DFT results

| compound | space group | system | method | remark | result | expt. |
|---|---|---|---|---|---|---|
| Co(0001) on ZnWO4(010) (wolframite structure) | - | - | r²SCAN+rVV10 | this method failed a lab check: a work of adhesion's change between two substrates | work of separation 1.07 J/m2; work of adhesion (capped at twice the metal surface energy) 1.07 J/m2; contact angle 126 deg | - |
| ScSeS | P1̄ | - | r2SCAN | - | Frohlich coupling strength for holes 0.828; polaronic binding energy of a hole 29 meV; polaron mass for holes 0.47 m_0; effective LO phonon energy ħω_LO 35 meV | - |
| CuPd2Te6 | P-31m | - | r²SCAN+rVV10 | - | N(EF) with SOC 0.55 per eV per atom | - |
| Ca₂ZnMoO₆ | P2₁/c | at a temperature of 300 K | r2SCAN | - | phonon thermal conductivity 3.3 W/(m·K); lattice thermal conductivity κ_pure of isotopically pure material 3.3 W/(m·K); lattice thermal conductivity κL for 100 nm grains 2.7 W/(m·K); thermal diffusivity α (lattice only) 1.2 mm²/s; isochoric heat capacity Cv 2.83 MJ/(m³ K); heat-capacity-weighted phonon–phonon linewidth in per cent of frequency 3.4 | - |
| YbAs | Fm-3m | - | r2SCAN | - | maximum spin moment within an atomic sphere 0.47 μ_B | ordered moment 0.85 μB (for Yb) |
| MgCd5Te6 | R3 | - | r2SCAN | without LO-TO splitting | highest phonon wavenumber at q = 0 (without LO–TO splitting) 241 1/cm | - |
| Y₃Ir₃In₂Sn | Amm2 | - | r2SCAN | - | resistivity–mean free path product along the worst axis 30.3 ×10⁻¹⁶ Ω m² | - |
| hafnium indium carbide MAX phase | P6₃/mmc | - | r2SCAN | - | median phonon energy weighted by contribution to the resistivity at 77 K 15 meV | - |
| Zr₂GeO₆ | P4₂/nmc | - | r2SCAN | - | ρ 5.28 g/cm³; signed distance to the hull of all other phases (positive above) 133 meV per atom; E_coh 6.57 eV atom⁻¹ | - |
| La3MnGa5O14 | P321 | (10-10) surface, ending in O over La, from the bulk band edges | HSE06 | - | surface IP 7.4 eV | - |
| SrAg2GeSeS3 | P1 | - | r2SCAN | - | energy above hull (E_hull) 5 meV per atom; E_coh 3.71 eV atom⁻¹; ρ 4.89 g/cm³ | - |
| CrCu₃Te₃Se | R3m | - | PBEsol | - | bulk modulus B 33 GPa | - |